Within AM05, fcc Pt is found to have a volume per atom of 15 Å^3/atom. In experiments on it, the volume is 15.08 Å³/atom (diffraction).

the rubidium sodium rhodium fluoride Rb2NaRhF6 (Fm-3m) was studied in PET-OMat-S (machine-learned potential), where its volume per atom equals 16 Å^3/atom. As measured, it has a volume of 15.31 Å³/atom (diffraction).

InB2N3 (P3m1) was studied in LDA, where its volume per atom equals 8 Å^3/atom.

Ta2V3Ga (P63/mmc) was studied in r2SCAN, where its volume per atom equals 15 Å^3/atom.

the thallium silver bismuth telluride Tl3Ag2BiTe4 (C2/m) was studied in r²SCAN+rVV10, where its volume per atom equals 31 Å^3/atom.

ordered ZnS0.5Te0.5 (P-4m2) (+3.6% biaxial strain parallel to (001)) was studied in LDA, where its volume per atom equals 23 Å^3/atom.

Within PBE, C (Fd-3m) (-1.6% biaxial strain parallel to (001)) is found to have a volume per atom of 6 Å^3/atom. When unstrained C (Fd-3m) is measured, the volume is 5.67 Å³/atom (283 K, diffraction).

Within r²SCAN+D3, NaSb4F13 (P1) is found to have a volume per atom of 16 Å^3/atom.

half-Heusler LiMgN was studied in PET-OMat-S (machine-learned potential), where its volume per atom equals 10 Å^3/atom.

Within PBE, antifluorite Na2Te (pressurized to 4 GPa) is found to have a volume per atom of 28 Å^3/atom. In experiments on Na2Te (Fm-3m) at ambient pressure, the volume is 32.42 Å³/atom (diffraction).

Within r2SCAN, the lanthanum iridium lead hydride LaIrPbH2 (P63/mmc) is found to have a volume per atom of 16 Å^3/atom.

Within PBEsol, diamond-cubic Ge (Fd-3m) (-0.75% biaxial strain parallel to (001)) is found to have a volume per atom of 23 Å^3/atom. Experimentally, unstrained Ge (Fd-3m) has a volume of 22.63 Å³/atom (298 K, diffraction).

antiperovskite Sr3SnO (Pm-3m) was studied in PBEsol, where its volume per atom equals 27 Å^3/atom.

In4P3As (P-4m2) was studied in PET-OMAD-S (machine-learned potential), where its volume per atom equals 26 Å^3/atom.

Within r2SCAN, PdSn3 (Cmce) (no spin) is found to have a volume per atom of 23 Å^3/atom. In the lab, PdSn3 (Cmce) shows a volume of 22.60 Å³/atom (diffraction).

Within PBEsol, hcp Re (-3% biaxial strain parallel to (10-10)) is found to have a volume per atom of 14 Å^3/atom. In experiments on unstrained Re (P63/mmc), the volume is 14.71 Å³/atom (diffraction).